{"compound": "tetragonal Zr₂TiAu", "space_group": "P4₂/mmc", "method": "EAM (force field)", "remark": "without LO-TO splitting", "maximum zone-center phonon frequency (no LO-TO splitting) [cm-1]": 322}
{"compound": "purple plague (AuAl₂)", "space_group": "Fm-3m", "method": "vdW-DF", "remark": "without LO-TO splitting", "maximum zone-center phonon frequency (no LO-TO splitting) [cm-1]": 242}
{"compound": "orthorhombic Pb₃CdTe₄", "space_group": "Pmmm", "system": "(001) biaxial strain, ε = +1%", "method": "PBEsol", "remark": "without LO-TO splitting", "maximum zone-center phonon frequency (no LO-TO splitting) [cm-1]": 114}
{"compound": "tetragonal Ba₂Li", "space_group": "I4/mcm", "system": "at the lattice parameters of Ba₂Zn", "method": "PET-MAD-S 1.6 (machine-learned potential)", "remark": "without LO-TO splitting", "maximum zone-center phonon frequency (no LO-TO splitting) [cm-1]": 248}
{"compound": "GaAlSb2", "space_group": "I-42d", "method": "r²SCAN", "remark": "without LO-TO splitting", "maximum zone-center phonon frequency (no LO-TO splitting) [cm-1]": 319}
{"compound": "monoclinic CuSnO(AsO₄)", "space_group": "C2/c", "method": "r²SCAN", "remark": "has imaginary modes; without LO-TO splitting", "maximum zone-center phonon frequency (no LO-TO splitting) [cm-1]": 855}
{"compound": "orthorhombic Zr₂Pb₂CGe₃", "space_group": "Pmm2", "method": "PBEsol", "remark": "without LO-TO splitting", "maximum zone-center phonon frequency (no LO-TO splitting) [cm-1]": 587}
{"compound": "tetragonal Ni₃RhAl₄", "space_group": "P4/mmm", "method": "r²SCAN", "remark": "without LO-TO splitting", "maximum zone-center phonon frequency (no LO-TO splitting) [cm-1]": 402}
{"compound": "orthorhombic MgSiO₃", "space_group": "Ibam", "system": "under +1.12% shear between [001] and [010]", "method": "r²SCAN", "remark": "without LO-TO splitting", "maximum zone-center phonon frequency (no LO-TO splitting) [cm-1]": 1123, "experiment": "unstrained MgSiO3 (R-3): highest zone-centre phonon = 802 cm⁻¹ (powder, 293 K, Raman spectroscopy)"}
{"compound": "BaMg3TiN4", "space_group": "Cm", "method": "r²SCAN", "remark": "without LO-TO splitting", "maximum zone-center phonon frequency (no LO-TO splitting) [cm-1]": 751}
{"compound": "tetragonal SrRuO₄", "space_group": "I4₁/amd", "method": "r²SCAN", "remark": "without LO-TO splitting", "maximum zone-center phonon frequency (no LO-TO splitting) [cm-1]": 876}
{"compound": "tetragonal K₂Na₄Co₂O₅", "space_group": "P4₂/mnm", "method": "r2SCAN+U", "remark": "has imaginary modes; without LO-TO splitting", "maximum zone-center phonon frequency (no LO-TO splitting) [cm-1]": 698}
{"compound": "tetragonal Ga₄BAs₅", "space_group": "I-4m2", "system": "-2% [100] uniaxial strain", "method": "HSE06", "remark": "without LO-TO splitting", "maximum zone-center phonon frequency (no LO-TO splitting) [cm-1]": 594}
{"compound": "tetragonal La₄Pd₃O₈", "space_group": "I4/mmm", "system": "(001) biaxial strain, ε = +1.6%", "method": "MACE-MPA-0 (machine-learned potential)", "remark": "without LO-TO splitting", "maximum zone-center phonon frequency (no LO-TO splitting) [cm-1]": 494}
{"compound": "tetragonal ordered Cd₀.₂₅Hg₀.₅Zn₀.₂₅Te", "space_group": "P-4m2", "method": "GAM", "remark": "without LO-TO splitting", "maximum zone-center phonon frequency (no LO-TO splitting) [cm-1]": 146}
{"compound": "iseite (Mn₂Mo₃O₈)", "method": "r²SCAN", "remark": "without LO-TO splitting", "maximum zone-center phonon frequency (no LO-TO splitting) [cm-1]": 803}
{"compound": "CoMn7", "space_group": "Fm-3m", "system": "on the lattice of CoNi7", "method": "HSE12", "remark": "doubtful; without LO-TO splitting", "maximum zone-center phonon frequency (no LO-TO splitting) [cm-1]": 405}
{"compound": "Ti5Pt4Pd", "space_group": "P4/mmm", "method": "PET-OMat-S (machine-learned potential)", "remark": "without LO-TO splitting", "maximum zone-center phonon frequency (no LO-TO splitting) [cm-1]": 273}
{"compound": "tetragonal Sc₂AuIn", "space_group": "P4/mmm", "system": "pressurized to 2 GPa", "method": "LDA", "remark": "doubtful; without LO-TO splitting", "maximum zone-center phonon frequency (no LO-TO splitting) [cm-1]": 244}
{"compound": "orthorhombic Rb₂TlI₃", "space_group": "Immm", "system": "(001) biaxial strain, ε = -0.75%", "method": "HSE06", "remark": "without LO-TO splitting", "maximum zone-center phonon frequency (no LO-TO splitting) [cm-1]": 84}
{"compound": "triclinic Ba₂Te₃", "space_group": "P-1", "method": "r2SCAN+rVV10", "remark": "without LO-TO splitting", "maximum zone-center phonon frequency (no LO-TO splitting) [cm-1]": 117}
{"compound": "MgCdSeS", "space_group": "P3m1", "method": "r2SCAN+rVV10", "remark": "without LO-TO splitting", "maximum zone-center phonon frequency (no LO-TO splitting) [cm-1]": 315}
{"compound": "ZnPt3O6", "space_group": "Cmmm", "method": "r²SCAN", "remark": "without LO-TO splitting", "maximum zone-center phonon frequency (no LO-TO splitting) [cm-1]": 741}
{"compound": "tetragonal Cd₂ZnSeTe₂", "space_group": "I-4m2", "method": "PET-OMat-S+D3(BJ) (machine-learned potential)", "remark": "without LO-TO splitting", "maximum zone-center phonon frequency (no LO-TO splitting) [cm-1]": 188}